formula; space group; case; theory; remark; result; experimental value
Ti2WZn; P4/mmm; -; DFT-r2SCAN; -; "perceptual lightness L* 81; color coordinate a* -1; CIE b* -1; chroma C* 2"; -
ZrRuRh2B; P4/mmm; -; DFT-r2SCAN; -; "G 119 GPa; Young's modulus E 307 GPa; Poisson's ratio (μ) 0.29; density 9.81 g/cm3; hydrostatic bulk modulus 242 GPa; Ranganathan–Ostoja-Starzewski anisotropy index 0.43"; -
Rb3NaCe2Se6; C2/m; -; r²SCAN+rVV10; -; formation enthalpy -1.72 eV/atom; -
Ba2SnTe3; P-3m1; -; DFT-PBEsol; -; "G_H 18.81 GPa; Hill Young's modulus E_H 48.05 GPa; c11 58.65 GPa; c12 17.49 GPa; c13 29.63 GPa"; -
amorphous Ge36Te37Se27; -; -; DFT-r2SCAN; a learned potential made the glass; static relative permittivity 17.5; -
Ti3Cu2; I4/mmm; -; r²SCAN+SOC; -; density of states within about 0.2 eV of the Fermi energy 1.035 states/eV per atom; -
Zr3WO8; P1; -; PET-MAD-S 1.6 (machine-learned potential); -; cell volume per atom 11.4 Å^3/atom; -
AgCu3; C2/m; +2.4% biaxial strain parallel to (001); DFT-r2SCAN; -; "density of states within about 0.2 eV of the Fermi energy 0.294 states/eV per atom; mean magnitude of the group velocity on the Fermi surface 10.42 10⁵ m/s; strain energy 4.239 meV/atom; average in-plane stress (σ_xx + σ_yy)/2 (tensile > 0) 2.008 GPa"; -
CaAgAuIn; F-43m; -; DFT-r2SCAN; -; "imaginary dielectric function ε_2 (interband only) at 3 eV 2.8; imaginary dielectric function ε_2 (interband only) at 5 eV 6.5"; -
NaYCo6F16; I422; -; r²SCAN+U; -; net spin moment 0.25 μ_B/atom; -
ScHfFe2; P4/mmm; -; DFT-r2SCAN; -; "ω_p 3.27 eV; RMS Fermi velocity 2.99 ×10⁵ m/s; ρ_0λ product 14.8 ×10⁻¹⁶ Ω m²; ω_p,min 3.13 eV; largest principal value of ω_p 3.54 eV; figure of merit ρλ along the optimal transport axis 12.2 ×10⁻¹⁶ Ω m²"; -
MgCO3 (magnesium carbonate); P321; -; DFT-r2SCAN; -; cell volume per atom 9.4 Å^3/atom; MgCO3 (R-3c): volume 9.30 Å³/atom (diffraction)